DFT results

Compound; Symmetry; Case; Theory; Result; expt.
UNa2B2O7; C2/c, No. 15; -; r2SCAN shifted to the HSE06 gap; "n∞ 1.73; electronic contribution to the dielectric constant 3.01; real part of the complex refractive index at 589 nm 1.76; optical anisotropy Δn in the long-wavelength limit 0.096; birefringence Δn at 589 nm 0.096; Abbe number Vd 36"; -
(C5H9N2)(HF2); P2_1/m, No. 11; -; the RPA on formation and cohesion (on r2SCAN's orbitals); "ACFDT-RPA formation energy -0.37 eV atom⁻¹; RPA cohesive energy 4.04 eV atom⁻¹"; -
intermetallic Sr2CaRh4Sn3; P-4m2, No. 115; -; r2SCAN; calculated E_gap 0.0 eV; -
C9H13CuIN9S3; P-1, No. 2; -; r2SCAN+rVV10; "absolute value of eQV_zz/h at the iodine nucleus 218 MHz; I NQR frequency ν_NQR (highest line) 61.8 MHz"; -
intermetallic Mg3Sc2Ru; P4/mmm, No. 123; -; HSE06; E_form -0.4 eV atom⁻¹; -
FeTa3P6O24; R3, No. 146; -; r2SCAN+U; "Vzz(Fe) 0.45 ×10²¹ V/m²; iron electric field gradient (EFG) asymmetry parameter 0.00"; -
Hf3V8Cr; P-4m2; -; r2SCAN; "ρ 8.57 g cm⁻³; energy relative to competing phases 76 meV per atom; E_coh 4.92 eV atom⁻¹; density of states at the Fermi level 1.33 per eV per atom"; -
orthorhombic CoTe2; Pnnm; j: 0.4, double counting: fixed, bands: r2scan, kelvin: 600; r2SCAN+DMFT at 600 K with J = 0.4 eV and a fixed double counting, paramagnetic; "DMFT gap in the paramagnetic phase 0.0 eV; largest long-lived local moment along one axis in paramagnetic DMFT 0.35 μ_B; largest unscreened (instantaneous) local moment along one axis within DMFT 1.30 μ_B"; CoTe2 (Pnnm): band gap = 0 eV (a metal, no gap)